* IrRu4La2B4 [Fmmm, #69]: r2SCAN Vzz at the La nucleus -22.5 ×10²¹ V/m², asymmetry parameter of the electric field gradient at La 0.89, absolute value of the nuclear quadrupole coupling constant of lanthanum 112 MHz, highest La NQR frequency 22.0 MHz, Vzz at the B nucleus 0.88 ×10²¹ V/m²
* Cr4Nb2Si5 [Ibam, #72], no spin: r2SCAN heat of formation -0.39 eV atom⁻¹
* Al2WO5 [P-1]: r2SCAN density 6.24 g/cm3, formation energy ΔEcp relative to the most competing phases 70 meV/atom, E_coh per atom 6.46 eV atom⁻¹, electronic density of states at the Fermi level N(EF) 0.08 per eV per atom
* Al2GaInCl8 [P-3m1, #164]: r²SCAN+rVV10 calculated direct band gap 4.26 eV
* Pd3Si2 [R-3m, #166], +2.4% biaxial strain in the (0001) plane: MS2 D(E) averaged from about 0.2 eV below to about 0.2 eV above EF 0.495 states/eV per atom
* Ga3RuCaLi [R3m, #160], +0.75% biaxial strain in the (0001) plane: r2SCAN (remark: without LO-TO splitting) highest phonon wavenumber at q = 0 (without LO–TO splitting) 351 cm^-1
* Zn2Co3Ge [C2/m, #12]: r2SCAN C46 -27.9 GPa
* A15 tungsten, -2.4% biaxial strain in the (110) plane: MACE-MPA-0 (machine-learned potential) cell volume per atom 15.9 Å3/atom; vs measured: unstrained W (Pm-3n): volume = 16.42 Å³/atom (diffraction)